intermetallic LaRhZn2 (Pnma, #62)
functional: r²SCAN
crystal density: 7.87 g/cm³
cohesive energy: 3.71 eV atom⁻¹
density of states at the Fermi level: 0.23 per eV per atom

ordered Sn0.5Si0.5O2 (P-3m1, #164), lattice parameters set to GeSiO4 values
functional: PBEsol
calculated E_gap: 3.17 eV

iron nickel silicide FeNiSi2 (P2_1, #4)
functional: r²SCAN
calculated E_gap: 0.00 eV

CsCl-type CaTl
functional: LDA
bulk modulus B0: 43 GPa

rock-salt BaTe (Fm-3m), -2% biaxial strain in the (110) plane
functional: PBE+D3(BJ)
remark: doubtful
me*: 0.28 m_e

AgC2ISc4 (R-3m, #166)
functional: r2SCAN+rVV10
E_form: -0.67 eV atom⁻¹

AsSeU (P4/nmm, #129)
functional: r²SCAN
remark: the magnetic order is undecided
magnetic moment per atom: 0.89 Bohr magnetons per atom
observed: saturation moment per atom = 0.43 μB (4.2 K, spontaneous moment from easy-axis magnetisation)

Zr2MnGe2 (P4/mbm)
functional: r²SCAN
largest atomic magnetic moment: 3.61 μB
net magnetization: 0.36 T
absolute spin polarisation at the Fermi level: 42 %
E(lowest non-FM order) − E(FM): 7.1 meV per magnetic atom